r2SCAN+rVV10 run on C8H6CuN3 (space group P21/c, No. 14) finished: n(H 1s) per atom summed over filled states = 0.7, hydrogen 1s band centre (filled states only, valence band top at zero) = -7.41 eV
r2SCAN+U+rVV10 run on scacchite (MnCl2) (space group R-3m) finished: crystal density = 3.05 g/cm^3, formation energy with respect to competing phases = -522 meV per atom; vs measured: density 2.98 g/cm³ (hexagonal, 298 K)
DFT (r2SCAN) run on Hf2ZrTiN (space group P4/mmm, No. 123) finished: total magnetic moment per atom = 0.00 μ_B/atom
r2SCAN+rVV10 run on Ba3Bi2Se6 (space group C2/m) finished: shear modulus = 17.3 GPa, Young's modulus = 45.7 GPa, Poisson's coefficient ν = 0.32, crystal density = 5.99 g/cm^3, K = 42.1 GPa, universal anisotropy index A^U = 0.78
hybrid DFT (HSE06) run on V4Co4SiGe3 (space group P-43m, No. 215) finished: formation energy per atom = -0.32 eV per atom
MACE-MPA-0+D3(BJ) (machine-learned potential) run on RbKCdO2 (space group I4mm, No. 107), -3% biaxial strain in the (001) plane finished: elastic strain energy = 6.293 meV per atom, average in-plane stress (tensile positive) = -1.488 GPa
r2SCAN with HSE06 band edges run on Lu3Ga5O12 (space group Ia-3d, No. 230), Mg_Ga, site 16a at 0 0 0 (remark: further charges may be stable) finished: spectral width of the emission at room temperature (e⁻ capture, initial q = 0) = 0.68 eV
DFT (r2SCAN) run on Ti6Ge5 (space group Ibam, No. 72), at 300 K finished: percentage ratio of third-order to harmonic forces under classical thermal sampling = 13, % of heat-carrying phonon scattering from 4ph processes = 7, coherence contribution to lattice thermal conductivity in percent = 6
SG4 run on Li4Cl3Br (space group Pm-3m, No. 221), Ag_Li (next to 6 Cl), 1 in 16 finished: ΔE_sub = 2.93 eV
DFT (PBEsol) run on Au5Ag4Ge (space group P4/mmm, No. 123), (101) surface plane, 8.6 Å film finished: DOS within ~0.2 eV of E_F = 0.339 states/eV per atom
DFT (r2SCAN) run on RbKRuF6 (space group P312, No. 149) finished: n(F 2p) per atom summed over filled states = 5.6, fluorine 2p band centre (filled states only, valence band top at zero) = -4.71 eV
r2SCAN+D3(BJ) run on ZrSnSe4 (space group Pmn21, No. 31), isolated sheet, 1 layer finished: cleavage energy = 0.31 J/m^2
vdW-DF-cx run on Cs2KHSe2O8 (space group C2/m, No. 12) (remark: doubtful: the cell and its end members may not have kept one structure) finished: alloy formation enthalpy from the C2/m parent compounds Cs3HSe2O8 and K3HSe2O8 = 3.885 meV per atom
DFT (r2SCAN) run on ZnSiO3 (space group Ibam) finished: splitting of the top two valence bands = 0.00 eV
r2SCAN+rVV10 run on amorphous In55Zn45 oxide (remark: a learned potential made the glass) finished: volumetric mass density = 6.39 g/cm^3
r2SCAN+U run on MnMoO4 (space group C2/m, No. 12), (110) surface plane finished: surface ionization potential (IP) = 5.85 eV
DFT (r2SCAN) run on HfTiZnIn (space group P4mm, No. 99) finished: imaginary part of the interband dielectric function at 3 eV = 12, imaginary part of the interband dielectric function at 5 eV = 12
DFT (r2SCAN) run on Sr3Ir4Sn4 (space group I-43m, No. 217) finished: maximum phonon energy = 29 meV
r2SCAN+rVV10 run on amorphous Ge0.3Se0.2S0.5 (remark: a learned potential made the glass) finished: mean Born charge of Ge = 2.46 e, mean Born charge of S = -1.19 e, mean Born charge of Se = -0.69 e
DFT (r2SCAN) run on NiRhIn2 (space group P4/mmm, No. 123) (remark: metallic, and in good metals electrons carry most of the heat) finished: B/G = 3.47, longitudinal sound velocity v_L = 4.53 km/s, speed of sound (transverse waves) = 2.07 km/s, mean sound speed = 2.33 km/s, Debye temperature θ_D = 276 K, glass limit of κ_lat = 0.77 W/m-K
DFT (r2SCAN) run on Na2SO4-V finished: a-axis lattice constant = 5.856 Å, unit-cell edge length b = 9.732 Å, cell length c = 12.267 Å; vs measured: a = 5.868, b = 9.829, c = 12.302 Å (diffraction, on the paper's own axes)
DD-RSH-CAM run on KAgHfTe2Se (space group P21/m, No. 11), F_Te, site 2e at 0.78 0.25 0.06 finished: ε(+1/0) − E_v = 0.76 eV, E_c − ε(+1/0) = 0.03 eV
DFT (r2SCAN) run on ScNi4Ga2 (space group Fmmm, No. 69) finished: formation energy per atom = -0.40 eV per atom
MS-PBEl run on Cr7Se8 (space group C2/m, No. 12), S_Se (site 1 of 3), 1 in 16 (remark: doubtful: it includes the strain energy of another functional's geometry) finished: ΔE_sub = 0.35 eV
r2SCAN+U and HSE06 run on MgNi4O8 (space group R-3m, No. 166) finished: optical dielectric constant = 6.60, ε_ionic = 3.52, index of refraction = 2.57, birefringence δ = 1.106, reflectance R (hν < E_g) = 0.193, clamped-ion polarisability = 21.0 Å³ per formula unit
DFT-LDA run on PbB2O3F2 (space group P31m), sheet, 1 layer (remark: doubtful) finished: surface ionization potential (IP) = 10.56 eV
DFT (r2SCAN) run on Zn3BeSe4 (space group P-43m, No. 215), temperature: 300, grain: 1 finished: r2SCAN-BTE phonon thermal conductivity at room temperature, maximised over all directions = 15.97 W/m-K, average LTC at room temperature excluding isotope scattering, from r2SCAN Boltzmann transport calculations = 17.24 W/m-K, four-phonon scattering fraction for heat-carrying modes at room temperature from the Boltzmann transport equation with r2SCAN = 13.2 %, cutoff MFP giving half of the total lattice thermal conductivity at room temperature by the BTE with the r2SCAN meta-GGA = 125.2 nm, a-axis lattice thermal conductivity at room temperature (r2SCAN, phonon BTE) = 15.97 W/m-K, lattice thermal conductivity along the b axis at room temperature (BTE, r2SCAN) = 15.97 W/m-K
r2SCAN+rVV10 run on HgCd2ZnSe4 (space group P-42m, No. 111), temperature: 300 finished: r2SCAN-BTE phonon thermal conductivity at room temperature, maximised over all directions = 1.39 W/m-K, average LTC at room temperature excluding isotope scattering, from r2SCAN Boltzmann transport calculations = 1.29 W/m-K, cutoff MFP giving half of the total lattice thermal conductivity at room temperature by the BTE with the r2SCAN meta-GGA = 9.5 nm, a-axis lattice thermal conductivity at room temperature (r2SCAN, phonon BTE) = 1.23 W/m-K, lattice thermal conductivity along the b axis at room temperature (BTE, r2SCAN) = 1.23 W/m-K
DFT (r2SCAN) run on La2Zn4GeSi3 (space group P-4m2, No. 115) finished: n(Ge 4s) per atom summed over filled states = 1.6, centroid of the occupied Ge 4s PDOS (E_F = 0) = -8.87 eV, n(Ge 4p) per atom summed over filled states = 3.1, centroid of the occupied Ge 4p PDOS (E_F = 0) = -3.72 eV, n(Si 3p) per atom summed over filled states = 3.5, centroid of the occupied Si 3p PDOS (E_F = 0) = -3.46 eV
hybrid DFT (HSE06) run on Ba2Sn3O8 (space group C2/m), O 1s core level finished: VBM-referenced binding energy (BE) = 526.52 eV
r2SCAN+rVV10 run on Ba8PtGa2 (space group C2/m, No. 12) finished: elastic tensor component C46 = 0.6 GPa
PET-MAD-S 1.6 (machine-learned potential) run on La4Pb3 (space group R-3, No. 148) finished: elastic constant C44 = 25.21 GPa, Poisson's ratio ν_H in the Hill approximation = 0.314, longitudinal acoustic velocity (polycrystalline average) = 2.967 km/s, transverse acoustic velocity v_T in polycrystalline form = 1.545 km/s, Debye temperature from elastic wave velocities = 158.6 K